First-principles data

| formula | symmetry | case | method | result | measured |
|---|---|---|---|---|---|
| L12 Al₃Sc | - | - | PET-OMAD-S (machine-learned potential) | softest optical mode frequency at q = 0 (negative if unstable) 227.3 cm^-1; mean linear thermal expansivity at 300 K 14.97 ×10⁻⁶ K⁻¹; Grüneisen γ(300 K) 1.692; Cp (300 K) 91.32 J/(mol K); third-law entropy at 298.15 K 95.80 J/(mol K) | linear thermal expansion coefficient 16 10⁻⁶/K (polycrystal, 298 to 1173 K, push-rod dilatometry) |
| ZnSnSb2 | I-42d | - | GGA-PBEsol | softest optical mode frequency at q = 0 (negative if unstable) 42.75 cm^-1; mean linear thermal expansivity at 300 K 5.715 ×10⁻⁶ K⁻¹; Grüneisen γ(300 K) 0.631; Cp (300 K) 96.48 J/(mol K); third-law entropy at 298.15 K 168.64 J/(mol K) | - |
| pyrite-type PtAs₂ | - | - | PET-OMAD-S (machine-learned potential) | softest optical mode frequency at q = 0 (negative if unstable) 98.56 cm^-1; mean linear thermal expansivity at 300 K 7.784 ×10⁻⁶ K⁻¹; Grüneisen γ(300 K) 1.534; Cp (300 K) 70.50 J/(mol K); third-law entropy at 298.15 K 92.64 J/(mol K) | - |
| cubic SrF₂ | - | - | GGA-PBEsol | softest optical mode frequency at q = 0 (negative if unstable) 216.5 cm^-1; mean linear thermal expansivity at 300 K 17.90 ×10⁻⁶ K⁻¹; Grüneisen γ(300 K) 1.684; Cp (300 K) 69.81 J/(mol K); third-law entropy at 298.15 K 82.08 J/(mol K) | linear thermal expansion coefficient 18.4 10⁻⁶/K (293 K), Grüneisen parameter 1.604 (fluorite, 300 K), heat capacity 68.4 J/(mol K) (274 K), standard entropy 82.13 J/(mol K) (298 K) |
| Ga2PSb | P-4m2 | - | GGA-PBEsol | softest optical mode frequency at q = 0 (negative if unstable) 69.35 cm^-1; mean linear thermal expansivity at 300 K 6.093 ×10⁻⁶ K⁻¹; CTE perpendicular to c at 300 K 6.366 ×10⁻⁶ K⁻¹; linear thermal expansion coefficient parallel to the c axis at 300 K 5.546 ×10⁻⁶ K⁻¹; Grüneisen γ(300 K) 0.746; Cp (300 K) 92.40 J/(mol K) | - |
| AlB2-type TaB2 | P6/mmm | - | GGA-PBEsol | softest optical mode frequency at q = 0 (negative if unstable) 418.6 cm^-1; mean linear thermal expansivity at 300 K 5.981 ×10⁻⁶ K⁻¹; CTE perpendicular to c at 300 K 2.963 ×10⁻⁶ K⁻¹; linear thermal expansion coefficient parallel to the c axis at 300 K 12.02 ×10⁻⁶ K⁻¹; Grüneisen γ(300 K) 1.873; Cp (300 K) 50.49 J/(mol K) | linear thermal expansion coefficient 8.5 10⁻⁶/K (mean coefficient, dilatometry), linear thermal expansion coefficient 5.85 10⁻⁶/K (polycrystal, in the basal plane, 298 to 1023 K, high-temperature X-ray diffraction), linear thermal expansion coefficient 7.14 10⁻⁶/K (along c, 300 to 1000 K, X-ray diffraction), heat capacity 48.12 J/(mol K) (298.15 K) |
| CaGe | Cmcm | - | GGA-PBEsol | softest optical mode frequency at q = 0 (negative if unstable) 93.21 cm^-1; mean linear thermal expansivity at 300 K 15.18 ×10⁻⁶ K⁻¹; Grüneisen γ(300 K) 1.394; Cp (300 K) 49.08 J/(mol K); third-law entropy at 298.15 K 70.20 J/(mol K) | - |
| YAuPb | F-43m | - | PET-OMAD-S (machine-learned potential) | softest optical mode frequency at q = 0 (negative if unstable) 112.0 cm^-1; mean linear thermal expansivity at 300 K 13.54 ×10⁻⁶ K⁻¹; Grüneisen γ(300 K) 1.915; Cp (300 K) 74.79 J/(mol K); third-law entropy at 298.15 K 134.28 J/(mol K) | - |
| GaSc₂N₃ | I4/mmm | - | PET-OMAD-S (machine-learned potential) | softest optical mode frequency at q = 0 (negative if unstable) 84.23 cm^-1; mean linear thermal expansivity at 300 K 11.43 ×10⁻⁶ K⁻¹; CTE perpendicular to c at 300 K 14.09 ×10⁻⁶ K⁻¹; linear thermal expansion coefficient parallel to the c axis at 300 K 6.115 ×10⁻⁶ K⁻¹; Grüneisen γ(300 K) 2.323; Cp (300 K) 118.56 J/(mol K) | - |
| Hf2TiN3 | P-3m1 | - | PET-OMAD-S (machine-learned potential) | softest optical mode frequency at q = 0 (negative if unstable) 109.3 cm^-1; mean linear thermal expansivity at 300 K 7.650 ×10⁻⁶ K⁻¹; Grüneisen γ(300 K) 1.885; Cp (300 K) 117.78 J/(mol K); third-law entropy at 298.15 K 121.92 J/(mol K) | - |
| AuSb2 | Pa-3 | - | GGA-PBEsol | softest optical mode frequency at q = 0 (negative if unstable) 39.93 cm^-1; mean linear thermal expansivity at 300 K 9.459 ×10⁻⁶ K⁻¹; Grüneisen γ(300 K) 1.502; Cp (300 K) 74.70 J/(mol K); third-law entropy at 298.15 K 134.22 J/(mol K) | heat capacity 79.5 J/(mol K) (298 K), standard entropy 119.2 J/(mol K) (298 K) |
| AlB2-type YB₂ | - | - | GGA-PBEsol | softest optical mode frequency at q = 0 (negative if unstable) 356.8 cm^-1; mean linear thermal expansivity at 300 K 5.930 ×10⁻⁶ K⁻¹; CTE perpendicular to c at 300 K 5.224 ×10⁻⁶ K⁻¹; linear thermal expansion coefficient parallel to the c axis at 300 K 7.340 ×10⁻⁶ K⁻¹; Grüneisen γ(300 K) 1.208; Cp (300 K) 54.78 J/(mol K) | linear thermal expansion coefficient 8.5 10⁻⁶/K (along c, 300 to 900 K), linear thermal expansion coefficient 9.4 10⁻⁶/K (in the basal plane, 300 to 900 K), linear thermal expansion coefficient 8.5 10⁻⁶/K (along c, 300 to 900 K) |
| PbSb2O6-type SrSb₂O₆ | P-31m | - | PET-OMAD-S (machine-learned potential) | softest optical mode frequency at q = 0 (negative if unstable) 119.2 cm^-1; mean linear thermal expansivity at 300 K 5.526 ×10⁻⁶ K⁻¹; Grüneisen γ(300 K) 0.622; Cp (300 K) 171.63 J/(mol K); third-law entropy at 298.15 K 183.87 J/(mol K) | - |
| 2H-AgCoO2 | P63/mmc | - | PET-OMAD-S (machine-learned potential) | softest optical mode frequency at q = 0 (negative if unstable) 47.74 cm^-1; mean linear thermal expansivity at 300 K 7.358 ×10⁻⁶ K⁻¹; CTE perpendicular to c at 300 K 9.259 ×10⁻⁶ K⁻¹; linear thermal expansion coefficient parallel to the c axis at 300 K 3.557 ×10⁻⁶ K⁻¹; Grüneisen γ(300 K) 1.341; Cp (300 K) 75.20 J/(mol K) | - |
| Ir₂BaP₂ | I4/mmm | - | GGA-PBEsol | softest optical mode frequency at q = 0 (negative if unstable) 76.96 cm^-1; mean linear thermal expansivity at 300 K 9.064 ×10⁻⁶ K⁻¹; Grüneisen γ(300 K) 1.397; Cp (300 K) 116.90 J/(mol K); third-law entropy at 298.15 K 166.95 J/(mol K) | - |
| Y2ScGaN4 | R-3m | - | PET-OMAD-S (machine-learned potential) | softest optical mode frequency at q = 0 (negative if unstable) 75.36 cm^-1; mean linear thermal expansivity at 300 K 11.39 ×10⁻⁶ K⁻¹; CTE perpendicular to c at 300 K 11.31 ×10⁻⁶ K⁻¹; linear thermal expansion coefficient parallel to the c axis at 300 K 11.56 ×10⁻⁶ K⁻¹; Grüneisen γ(300 K) 2.239; Cp (300 K) 165.44 J/(mol K) | - |
| Ni₃O₂ | R-3m | - | GGA-PBEsol | softest optical mode frequency at q = 0 (negative if unstable) 178.4 cm^-1; mean linear thermal expansivity at 300 K 9.035 ×10⁻⁶ K⁻¹; Grüneisen γ(300 K) 0.872; Cp (300 K) 102.35 J/(mol K); third-law entropy at 298.15 K 123.85 J/(mol K) | - |
| matlockite-type BaFCl | - | at 3 GPa | GGA-PBEsol | softest optical mode frequency at q = 0 (negative if unstable) 82.78 cm^-1; mean linear thermal expansivity at 300 K 15.96 ×10⁻⁶ K⁻¹; CTE perpendicular to c at 300 K 19.07 ×10⁻⁶ K⁻¹; linear thermal expansion coefficient parallel to the c axis at 300 K 9.741 ×10⁻⁶ K⁻¹; Grüneisen γ(300 K) 1.654; Cp (300 K) 71.85 J/(mol K) | - |
| MgLi2In | Fm-3m | - | PET-OMAD-S (machine-learned potential) | softest optical mode frequency at q = 0 (negative if unstable) 144.5 cm^-1; mean linear thermal expansivity at 300 K 30.59 ×10⁻⁶ K⁻¹; Grüneisen γ(300 K) 1.448; Cp (300 K) 92.80 J/(mol K); third-law entropy at 298.15 K 119.56 J/(mol K) | - |
| zircon-type ScPO₄ | - | - | PET-OMAD-S (machine-learned potential) | softest optical mode frequency at q = 0 (negative if unstable) 119.1 cm^-1; mean linear thermal expansivity at 300 K 5.139 ×10⁻⁶ K⁻¹; CTE perpendicular to c at 300 K 4.429 ×10⁻⁶ K⁻¹; linear thermal expansion coefficient parallel to the c axis at 300 K 6.561 ×10⁻⁶ K⁻¹; Grüneisen γ(300 K) 0.896; Cp (300 K) 99.00 J/(mol K) | linear thermal expansion coefficient 5.5 10⁻⁶/K (zircon, 293 to 1473 K, average over axes, high-temperature XRD), linear thermal expansion coefficient 8.4 10⁻⁶/K (zircon, along c, 293 to 1473 K, high-temperature XRD), heat capacity 93.05 J/(mol K) (298 K) |
| half-Heusler NiScSb | F-43m | - | PET-OMAD-S (machine-learned potential) | softest optical mode frequency at q = 0 (negative if unstable) 195.0 cm^-1; mean linear thermal expansivity at 300 K 10.74 ×10⁻⁶ K⁻¹; Grüneisen γ(300 K) 1.636; Cp (300 K) 71.07 J/(mol K); third-law entropy at 298.15 K 92.55 J/(mol K) | - |
| NbAs | I4₁md | at 2.5 GPa | PET-OMAD-S (machine-learned potential) | softest optical mode frequency at q = 0 (negative if unstable) 142.3 cm^-1; mean linear thermal expansivity at 300 K 7.474 ×10⁻⁶ K⁻¹; Grüneisen γ(300 K) 1.632; Cp (300 K) 46.38 J/(mol K); third-law entropy at 298.15 K 56.12 J/(mol K) | NbAs (Weyl semimetal phase, I41md) at ambient pressure: heat capacity 46.08 J/(mol K) (single crystal, 300 K, thermal relaxation calorimetry) |
| half-Heusler PtHfGe | F-43m | - | PET-OMAD-S (machine-learned potential) | softest optical mode frequency at q = 0 (negative if unstable) 169.4 cm^-1; mean linear thermal expansivity at 300 K 6.857 ×10⁻⁶ K⁻¹; Grüneisen γ(300 K) 1.542; Cp (300 K) 72.24 J/(mol K); third-law entropy at 298.15 K 108.15 J/(mol K) | - |
| CuAl | R-3m | - | GGA-PBEsol | softest optical mode frequency at q = 0 (negative if unstable) 172.6 cm^-1; mean linear thermal expansivity at 300 K 17.04 ×10⁻⁶ K⁻¹; CTE perpendicular to c at 300 K 20.86 ×10⁻⁶ K⁻¹; linear thermal expansion coefficient parallel to the c axis at 300 K 9.402 ×10⁻⁶ K⁻¹; Grüneisen γ(300 K) 2.104; Cp (300 K) 47.72 J/(mol K) | CuAl (body-centred orthorhombic): linear thermal expansion coefficient 11.9 10⁻⁶/K; CuAl (C2/m): linear thermal expansion coefficient 11.9 10⁻⁶/K, heat capacity 48.2 J/(mol K) (298 K) |